Computed values

Formula & Space group & System & Theory & Remark & Result & measured \\
\hline
TlCa3Fe2O8 & Pmm2 & - & r2SCAN+U & - & energy above the ground-state hull 42 meV/atom; Fermi-level density of states 0.10 per eV per atom; Sommerfeld constant without mass enhancement 3.2 mJ/(mol K²); ρ_calc 5.45 g/cm³; DFT+SOC formation energy -2.170 eV per atom & - \\
CeRh3B & Pm-3m & - & r²SCAN & - & energy above the ground-state hull 0.0 meV/atom; cohesive energy per atom 6.09 eV per atom; Fermi-level density of states 0.81 per eV per atom; Sommerfeld constant without mass enhancement 9.55 mJ/(mol K²); ρ_calc 10.24 g/cm³ & Sommerfeld coefficient 10 mJ/(mol K²) (roughly, below 10 K, from the heat capacity, on a polycrystal) \\
Ta4Co7Ag & R-3m & -3% uniaxial strain along [1-100] & PBEsol+DMFT & - & electronic specific heat coefficient 51.56 mJ/(mol K²) & - \\
Cu3Pd3Te8 & R-3m, rhombohedral & - & r2SCAN+rVV10 & - & energy above the ground-state hull 64 meV/atom; cohesive energy per atom 3.46 eV per atom; Fermi-level density of states 0.66 per eV per atom; Sommerfeld constant without mass enhancement 21.8 mJ/(mol K²); ρ_calc 7.47 g/cm³; DFT+SOC formation energy -0.186 eV per atom & - \\
ordered Hf1.5Ti0.5Rh & P4/mmm, tetragonal & - & r²SCAN & - & energy above the ground-state hull 25 meV/atom; cohesive energy per atom 6.40 eV per atom; Fermi-level density of states 0.59 per eV per atom; Sommerfeld constant without mass enhancement 4.17 mJ/(mol K²); ρ_calc 12.12 g/cm³; DFT+SOC formation energy -0.630 eV per atom & - \\
Mn2Fe3Ni2 & I4mm, tetragonal & - & PBEsol+DMFT & - & electronic specific heat coefficient 67.116 mJ/(mol K²) & - \\
BaPr3Cu4 & Pmmm, orthorhombic & element: Ba & a learned potential, harmonic, at constant volume, without any electrons' part, on a structure that the potential relaxed and DFT didn't & - & MLIP harmonic C_V(298 K) 194.4 J/(mol K) & - \\
Sc2Ni3Ge & P63/mmc & - & PBEsol+DMFT & - & electronic specific heat coefficient 8.628 mJ/(mol K²) & - \\
TiPtAl2 & P4/mmm, tetragonal & - & r²SCAN & - & lowest ω_opt(Γ) (< 0 if imaginary) 139.5 cm⁻¹; average linear thermal expansion coefficient at 300 K 10.39 ×10⁻⁶ K⁻¹; thermodynamic Grüneisen parameter γ_th at 300 K 2.007; C_p(300 K) 92.72 J/(mol K); entropy at 298.15 K 113.20 J/(mol K) & - \\
L12 Fe3Ge & - & -3% uniaxial strain along [111], other dimensions held & PBEsol+DMFT & - & electronic specific heat coefficient 123.08 mJ/(mol K²) & - \\
Sr2PtGe2 & C2/m, monoclinic & - & r²SCAN & - & energy above the ground-state hull 52 meV/atom; cohesive energy per atom 4.24 eV per atom; Fermi-level density of states 0.37 per eV per atom; Sommerfeld constant without mass enhancement 4.40 mJ/(mol K²); ρ_calc 6.63 g/cm³; DFT+SOC formation energy -0.822 eV per atom & - \\
LiCaVF6 & P312, trigonal & - & r2SCAN+U & - & S_vib(50 K) 11.7 J/(mol K); S_vib(100 K) 49.5 J/(mol K); S_vib(200 K) 134.1 J/(mol K); S_vib(298 K) 203.4 J/(mol K); S_vib(600 K) 345.6 J/(mol K); S_vib(1000 K) 456.3 J/(mol K) & - \\
NiF5 & C2/c, monoclinic & - & PBEsol+DMFT & - & electronic specific heat coefficient 126.00 mJ/(mol K²) & - \\
Hf0.95La0.05O1.975 glass & - & - & r2SCAN+rVV10 & a learned potential made the glass & phonon entropy at 300 K 2.50 k_B per atom; zero-point energy 66.6 meV/atom & - \\
LiCoF4 & P21/c, monoclinic & - & r2SCAN+U & - & C_V,m at 50 K 16.2 J/(mol K); C_V,m at 100 K 53.4 J/(mol K); C_V,m at 200 K 102.0 J/(mol K); C_V,m at 298 K 123.0 J/(mol K); C_V,m at 600 K 142.2 J/(mol K); C_V,m at 1000 K 147.0 J/(mol K) & - \\
SrGa5 & I4/mmm, tetragonal & - & r²SCAN & - & energy above the ground-state hull 24 meV/atom; cohesive energy per atom 3.04 eV per atom; Fermi-level density of states 0.27 per eV per atom; Sommerfeld constant without mass enhancement 3.78 mJ/(mol K²); ρ_calc 5.75 g/cm³ & - \\
La5Y3 & P4/mmm, tetragonal & - & r²SCAN & - & energy above the ground-state hull 8 meV/atom; cohesive energy per atom 3.99 eV per atom; Fermi-level density of states 0.99 per eV per atom; Sommerfeld constant without mass enhancement 18.64 mJ/(mol K²); ρ_calc 5.46 g/cm³ & - \\
IrNi7 & Fm-3m, cubic & - & PBEsol+DMFT & - & electronic specific heat coefficient 89.28 mJ/(mol K²) & - \\
La2Ni3Zn5 & P-4m2, tetragonal & - & r²SCAN & - & energy above the ground-state hull 99 meV/atom; cohesive energy per atom 3.20 eV per atom; Fermi-level density of states 0.51 per eV per atom; Sommerfeld constant without mass enhancement 12.0 mJ/(mol K²); ρ_calc 7.37 g/cm³ & - \\
orthorhombic nickel germanide (NiGe) & - & +3.6% shear strain between [100] and [001] & PBEsol+DMFT & - & electronic specific heat coefficient 1.474 mJ/(mol K²) & - \\
RuPdAs & F-43m, cubic & - & PBEsol+DMFT & - & electronic specific heat coefficient 3.912 mJ/(mol K²) & - \\
La4GePSe2 & P2/m, monoclinic & - & r2SCAN+rVV10 & - & energy above the ground-state hull 0.0 meV/atom; cohesive energy per atom 5.65 eV per atom; Fermi-level density of states 0.27 per eV per atom; Sommerfeld constant without mass enhancement 5.20 mJ/(mol K²); ρ_calc 5.89 g/cm³ & - \\
Ce2MgSi2 & P4/mbm & - & r²SCAN & - & energy above the ground-state hull 0.0 meV/atom; cohesive energy per atom 4.47 eV per atom; Fermi-level density of states 0.64 per eV per atom; Sommerfeld constant without mass enhancement 7.55 mJ/(mol K²); ρ_calc 4.99 g/cm³ & - \\
MgPb2SSe2 & P-3m1, trigonal & - & PBEsol & - & entropy at 298.15 K 257.70 J/(mol K) & - \\